Crystal	Symmetry	Functional	Result	lab value
tetragonal germanium phosphide (GeP)	-	DFT-PBEsol	lowest Γ-point phonon frequency excluding acoustic modes (imaginary reported as negative) 221.2 1/cm; directionally averaged linear coefficient of thermal expansion (CTE) at room temperature 10.92 ×10⁻⁶ K⁻¹; α_⊥c(300 K) 14.14 ×10⁻⁶ K⁻¹; α_c at room temperature 4.485 ×10⁻⁶ K⁻¹; thermodynamic Grüneisen parameter γ_th at room temperature 1.289; heat capacity at constant pressure (300 K) 46.58 J/(mol K)	GeP (C2/m): heat capacity 44.36 J/(mol K) (298.15 K, low-temperature calorimetry)
Sr2Au2Sb	C2/m	r2SCAN+rVV10	ΔE_hull 96 meV atom⁻¹; atomization energy per atom 3.72 eV atom⁻¹; N(E_F) 0.35 per eV per atom; bare Sommerfeld coefficient 4.10 mJ/(mol K²); mass per unit volume 7.98 g/cm³; formation energy with SOC -0.856 eV atom⁻¹	-
Y2MnO4(AsO4)	I-4m2	r2SCAN+U	entropy of lattice vibrations at 50 K 12 J/(mol K); entropy of lattice vibrations at 100 K 54 J/(mol K); entropy of lattice vibrations at 200 K 150 J/(mol K); entropy of lattice vibrations at 298 K 230 J/(mol K); entropy of lattice vibrations at 600 K 406 J/(mol K); entropy of lattice vibrations at 1000 K 548 J/(mol K)	-
Sc4SiC2Sb	P-6m2	DFT-r2SCAN	ΔE_hull 61 meV atom⁻¹; atomization energy per atom 5.57 eV atom⁻¹; N(E_F) 0.27 per eV per atom; bare Sommerfeld coefficient 5.12 mJ/(mol K²); mass per unit volume 4.27 g/cm³; formation energy with SOC -0.754 eV atom⁻¹	-
ordered YP0.25Sb0.75	Cmmm	DFT-PBEsol	lowest Γ-point phonon frequency excluding acoustic modes (imaginary reported as negative) 71.93 1/cm; directionally averaged linear coefficient of thermal expansion (CTE) at room temperature 10.87 ×10⁻⁶ K⁻¹; thermodynamic Grüneisen parameter γ_th at room temperature 1.554; heat capacity at constant pressure (300 K) 48.72 J/(mol K); 298.15 K entropy 73.02 J/(mol K)	-
TiV4W	F-43m	PBEsol+DMFT	electronic specific heat coefficient C_el/T 35.664 mJ/(mol K²)	-
Ni3PtSi8	Pm-3m	DFT-PBEsol	directionally averaged linear coefficient of thermal expansion (CTE) at room temperature 9.861 ×10⁻⁶ K⁻¹; thermodynamic Grüneisen parameter γ_th at room temperature 1.751; heat capacity at constant pressure (300 K) 266.8 J/(mol K); 298.15 K entropy 280.7 J/(mol K)	-
Cs3Pb2(CO3)3I	C2/m	DFT-r2SCAN	entropy of lattice vibrations at 50 K 126 J/(mol K); entropy of lattice vibrations at 100 K 263 J/(mol K); entropy of lattice vibrations at 200 K 445 J/(mol K); entropy of lattice vibrations at 298 K 565 J/(mol K); entropy of lattice vibrations at 600 K 815 J/(mol K); entropy of lattice vibrations at 1000 K 1024 J/(mol K)	-
InSiS3	P-31m	r2SCAN+rVV10, quasi-harmonic to first order, at constant pressure, with the electrons' part, if any	heat capacity at constant pressure at room temperature (r2SCAN) 108.5 J/(mol K)	-
Rb4Hg3F12	R-3m	DFT-r2SCAN	ΔE_hull 7 meV atom⁻¹; atomization energy per atom 2.88 eV atom⁻¹; N(E_F) 0.27 per eV per atom; bare Sommerfeld coefficient 12.0 mJ/(mol K²); mass per unit volume 5.82 g/cm³; formation energy with SOC -2.093 eV atom⁻¹	-
Li2Mo3S4	P1	r2SCAN, harmonic, at constant volume	harmonic phonon specific heat C_ph at 298 K using the r2SCAN functional 194.4 J/(mol K)	-
BaAgS5	C2/c	r2SCAN+rVV10	ΔE_hull 113 meV atom⁻¹; atomization energy per atom 3.65 eV atom⁻¹; N(E_F) 0.15 per eV per atom; bare Sommerfeld coefficient 2.45 mJ/(mol K²); mass per unit volume 3.98 g/cm³	-